## zircon-type HfSiO4, F_O–Y_Hf
DFT-HSE06 results
remark: the host may rearrange around F_O–Y_Hf(-2); the host may rearrange around F_O(-1)
binding energy of the complex for (F_O–Y_Hf)^{2-} formed from F_O^{-} + Y_Hf^{-} (energy released on pairing): -0.11 eV

## BaNiInO4 (space group #9)
r2SCAN+U results
crystallographic density D_x: 6.72 g/cm3
energy relative to competing phases: 76 meV per atom

## CoN (space group #216), uniaxial strain ∥ [110]: -1.5%
PET-OMAD-S (machine-learned potential) results
remark: without LO-TO splitting
highest phonon wavenumber at q = 0 (without LO–TO splitting): 627 cm^-1

## BiSb3Se6 (space group #11), F_Se defect, 2e site at (0.76, 0.25, 0.24), most favorable growth conditions for the defect
r2SCAN+rVV10 with HSE06 band edges results
E_f(q = +1, E_F = E_VBM): 0.17 eV
E_f(q = -1, E_F = E_VBM): 1.59 eV

## TaNb2VTe8 (space group #160)
r2SCAN+rVV10 results
tantalum electric field gradient (V_zz): -19.5 ×10²¹ V/m²
Ta-site field-gradient asymmetry parameter: 0.00
Ta NQCC (absolute value): 1497 MHz
position of the highest-frequency peak in the tantalum NQR spectrum: 321 MHz
vanadium electric field gradient (V_zz): -5.86 ×10²¹ V/m²
V-site field-gradient asymmetry parameter: 0.00

## CsTiI3 (space group #15)
r2SCAN+U+rVV10 results
electron effective mass along the b axis: 3.6 m0
effective mass m_n* for electrons 11° away from the a axis: 5.1 m0
electron m* at 11° relative to the a–b plane normal: 19 m0

## Tl3Sc3HfS8 (space group #166)
DFT-r2SCAN results
n(Tl 6s) per atom summed over filled states: 1.9
occupied Tl 6s band center relative to the valence band maximum: -4.71 eV
n(Tl 6p) per atom summed over filled states: 0.9
n(Sc 3d) per atom summed over filled states: 1.6
n(Hf 5d) per atom summed over filled states: 2.5
n(S 3p) per atom summed over filled states: 4.7

## BaSr3Cu (space group Pm-3m)
DFT-r2SCAN results
imaginary part of the dielectric constant due to interband transitions at 0.5 eV: 49
imaginary part of the dielectric constant due to interband transitions at 0.75 eV: 45
imaginary part of the dielectric constant due to interband transitions at 1 eV: 23
imaginary part of the dielectric constant due to interband transitions at 1.25 eV: 14
imaginary part of the dielectric constant due to interband transitions at 1.5 eV: 16
imaginary part of the dielectric constant due to interband transitions at 2 eV: 8.5

## Hg3PbTe4 (space group #215)
DFT-r2SCAN results
remark: without LO-TO splitting
highest phonon wavenumber at q = 0 (without LO–TO splitting): 118 cm^-1

## CuGaSnS4 (space group #82)
DFT-r2SCAN results
Ga NQCC (absolute value): 0.400 MHz
position of the highest-frequency peak in the gallium NQR spectrum: 0.200 MHz
tin electric field gradient (V_zz): -0.31 ×10²¹ V/m²
Sn-site field-gradient asymmetry parameter: 0.00
sulfur electric field gradient (V_zz): -12.6 ×10²¹ V/m²
S-site field-gradient asymmetry parameter: 0.80

## Mg2NbN3 (space group P21/c)
DFT-r2SCAN results
V/N: 11 Å³/atom

## BaAsSe3 (space group #14), v_As defect, at the chemical potential limit most favorable to the defect
r2SCAN+rVV10 with HSE06 band edges results
remark: further charges may be stable
E_f(q = +3, E_F = E_VBM): 0.17 eV
E_f(q = +1, E_F = E_VBM): -0.13 eV
E_f(q = 0, E_F = E_VBM): 1.31 eV
E_f(q = -1, E_F = E_VBM): 2.70 eV

## Ga4BAs5 (space group #160), uniaxial strain ∥ [11-20]: +1%
MACE-MPA-0 (machine-learned potential) results
lowest optical phonon frequency at Γ (imaginary shown as negative): 43.76 cm^-1

## ScSe2 (space group C2/m), holes
r2SCAN+SOC results
remark: The undoped crystal's own electrons and holes change the coefficient by 10 μV/K or more up to 10¹⁸ per cm³ at 900 K, and the second set's often at heavier doping and lower temperature too. Those values hang on the gap, and on giving electrons and holes the same relaxation time. r2SCAN usually makes a gap too narrow. HSE06 gives these bands a gap of 1.90 eV
thermopower S with 1e+18 carriers/cm³ at 600 K: 708 μV K⁻¹
thermopower S with 1e+19 carriers/cm³ at 600 K: 510 μV K⁻¹
thermopower S with 1e+20 carriers/cm³ at 600 K: 315 μV K⁻¹
thermopower S with 1e+21 carriers/cm³ at 600 K: 140 μV K⁻¹

## α-quartz SiO2 (space group #154), As_Si–Ga_Si
DFT-HSE06 results
remark: shallow levels aren't counted
highest stable charge state: 1 e
lowest stable charge state: -2 e

## TiO (space group P-62m), (10-10) surface, ending in half a plane of TiO over Ti
DFT-r2SCAN results
directionally averaged tensile surface stress: 1.7 N/m

## CdSe (000-1) covered by V3Sn
r2SCAN with HSE06 band edges results
remark: this method failed its lab check
n-type Schottky barrier height: 0.37 eV
p-type Schottky barrier height: 1.05 eV

## CH6BF4N3 (space group #160), 4 GPa
rVV10 results
computed VBM–CBM gap: 5.4 eV
observed: CH6BF4N3 (R3m) at ambient pressure: optical gap = 6.42 eV (UV transmission cut-off edge)

## AuBi (space group #51)
rev-vdW-DF2 results
electronic density of states near the Fermi level (within about 0.2 eV): 0.487 states/eV per atom

## Ba2CaNpS6 (space group #14)
r2SCAN+rVV10 results
occupied S 3p band center relative to the valence band maximum: -1.48 eV

## Pt2GeSn (space group Pmmn), neutral Pt vacancy, 32-atom cell, from the pure elements
DFT-HSE06 results
remark: doubtful: it includes the strain energy of another functional's geometry
energy of formation: 1.6 eV

## CaPd4Si12 (space group #204)
DFT-r2SCAN results
intraband plasma frequency: 3.85 eV
square root of the mean-square Fermi velocity: 4.55 ×10⁵ m/s
ρ_0λ product: 16.1 ×10⁻¹⁶ Ω m²

## Mg3Nb2O8 (space group #64), Co_Mg defect, 8e site (0.25, 0.13, 0.25)
r2SCAN with HSE06 band edges results
number of singly occupied orbitals in the +2 charge state: 1
number of singly occupied orbitals in the +1 charge state: 0.00
number of singly occupied orbitals in the 0 charge state: 3
number of singly occupied orbitals in the -1 charge state: 2
number of singly occupied orbitals in the -2 charge state: 1
number of singly occupied orbitals in the -3 charge state: 0.00

## MoO3 (space group #9)
DFT-PBEsol results
V/N: 14 Å³/atom
observed: MoO3 (Pnma): volume = 12.69 Å³/atom (diffraction)